Compound	Symmetry	Case	Theory	Remark	Result	lab value
SrSi₂	P4₃32	free carriers (electrons)	HSE06 + spin-orbit coupling	-	maximum PF/τ at 300 K 17 ×10¹⁰ W/(m K² s); maximum PF/τ at 600 K 24 ×10¹⁰ W/(m K² s); maximum PF/τ at 900 K 28 ×10¹⁰ W/(m K² s)	-
BaPd5Ga3	Cmcm	-	r²SCAN	-	density of electronic states at ε_F 0.42 per eV per atom	-
amorphous SiO₂-Al₂O₃-SrO (molar ratio 78.9:8.1:13)	-	-	r2SCAN+rVV10	a learned potential made the glass	density ρ 2.71 g/cm³	-
AuCu₂Ni	Pmmm	-	r²SCAN	-	unscreened free-electron (Drude) plasma energy 5.83 eV; minimum unscreened ħω_p over polarizations 5.54 eV; LSPR quality factor −ε′/ε″ (λ = 633 nm) 0.62; total solar absorptance of an opaque surface 33 %; visible light transmittance of a 10 nm film 26 %; spectral width of the hyperbolic regime 0.00 eV	-
matlockite-type PbBrF	-	-	r2SCAN+D3	-	isotropic modulus of rigidity 19.4 GPa; isotropic Young's modulus 51.1 GPa; isotropic Poisson's ratio 0.316; second-order elastic constant C11 82.0 GPa; second-order elastic constant C12 42.8 GPa; second-order elastic constant C13 37.9 GPa	-
Cu₂TiZr	P4/mmm	-	r²SCAN	-	unscreened free-electron (Drude) plasma energy 3.97 eV; minimum unscreened ħω_p over polarizations 3.03 eV; lowest plasmon excitation energy 14.61 eV; LSPR quality factor −ε′/ε″ (λ = 633 nm) 0.13; total solar absorptance of an opaque surface 42 %; visible light transmittance of a 10 nm film 31 %	-
Sn₂AgCuBa	I-4m2	-	r²SCAN	-	average partial charge on barium by Bader partitioning 1.27 e; average partial charge on copper by Bader partitioning -0.23 e; average partial charge on silver by Bader partitioning -0.44 e; average partial charge on tin by Bader partitioning -0.30 e	-
C₁₆H₆AuCuF₁₀N₂	P1	-	r2SCAN+rVV10	-	hole effective mass along the a axis 0.69 m₀	-
URbS₄	C2/c	-	r2SCAN+rVV10	-	electron band mass 13.00 m₀	-
Y2MgHfO6	P21/c	(010) surface, ending in half a plane of O over half a plane of O and YO, from the bulk band edges	r²SCAN	-	surface electron affinity (EA) 2.03 eV	-
Pt₃Ni₄V₂	P-1	-	r2SCAN + spin-orbit coupling	-	spin-only saturation magnetization μ₀M_s 0.11 T	-
WCrBiO₆	P4₂nm	-	r2SCAN+U	-	average partial charge on bismuth by Bader partitioning 2.07 e; average partial charge on chromium by Bader partitioning 1.93 e; average partial charge on tungsten by Bader partitioning 3.16 e; average partial charge on oxygen by Bader partitioning -1.19 e	-
Im-3m W(100) on I41/amd Mo2N(001), fit 4	-	-	r2SCAN+rVV10	-	W_sep 6.74 J m-2; shortest nearest-neighbor distance across the interface 2.06 angstrom; Φ(W) − Φ(Mo₂N) 0.893 eV	-
CuCdRhF6	P42nm	-	r2SCAN shifted to the HSE06 gap	-	calculated energy difference ΔE (absorption onset minus band gap) 0.05 eV; direct absorption edge (α = 10 μm⁻¹) 1.62 eV; direct absorption coefficient at 589 nm 57 per μm; theoretical maximum power conversion efficiency of a 0.5 μm thick solar cell from direct absorption 29.5 %	-
Cu₂Pd₅V	Pbam	-	r²SCAN	-	max. atomic-sphere spin moment m_s 1.54 μ_B; E(best non-AM order) − E(best AM order) -4.5 meV per magnetic atom	-
Ni₂Sr₃O₆	I4/mmm	-	r²SCAN	-	modulus of rigidity 66 GPa; Young's modulus 168 GPa	-
Ti₅S₂Se₆Te₂	P3m1	+1% biaxial strain in the (0001) plane	DFT-LDA	-	calculated band-gap energy 0.00 eV	-
LiZrCu4	F-43m	-	r²SCAN	-	bulk modulus 121 GPa	-
CrBi₂Tl₃Se₆	C2/m	-	r2SCAN+rVV10	-	m_e* at 6° from [10−1] 0.29 m₀; m_e* at 12° from [101] 0.50 m₀; electron mass parallel to the b-axis 0.57 m₀	-
Ir₃Nb	P6₃/mmc	-	r²SCAN	-	unscreened free-electron (Drude) plasma energy 5.27 eV; minimum unscreened ħω_p over polarizations 4.81 eV; total solar absorptance of an opaque surface 42 %; visible light transmittance of a 10 nm film 12 %; spectral width of the hyperbolic regime 0.00 eV; average interband ε₂ between 800 and 2500 nm 25	-
Hf4Ru3Pd	Pmmm	-	r²SCAN	-	nearest-neighbour bond length d(Hf–Ru) 2.77 angstrom; nearest-neighbour bond length d(Hf–Pd) 2.82 angstrom	-
SnNb₄C₂N	P-6m2	-	r²SCAN	-	principal EFG component V_zz at the Sn site -27.1 ×10²¹ V/m²; asymmetry parameter of the electric field gradient at Sn 0.00; principal EFG component V_zz at the C site 0.39 ×10²¹ V/m²; asymmetry parameter of the electric field gradient at C 0.00; principal EFG component V_zz at the N site -0.50 ×10²¹ V/m²; asymmetry parameter of the electric field gradient at N 0.00	-
HfSiO₄	I4₁/amd	-2% uniaxial strain along [110]	GGA-PBEsol	-	minimum optical phonon frequency ω_min at the Γ point (imaginary modes negative) 129.7 1/cm; orientation-averaged phonon thermal conductivity at 300 K 19.56 W/(m·K); κ_L (⊥ c, 300 K) 19.20 W/(m·K); lattice contribution to the c-axis thermal conductivity at 300 K 20.27 W/(m·K); κ_l,avg (300 K, no isotope scattering) 19.68 W/(m·K)	unstrained HfSiO4 (I41/amd): thermal conductivity = 13.3 W/(m K) (polycrystal, 97.6% dense, 303 K, laser flash and hot disk)
Al₃Fe₂La₃	C2/m	-	r²SCAN	-	T_MF 841 K; Curie–Weiss θ 841 K; energy width of the spin-wave spectrum 529 meV	-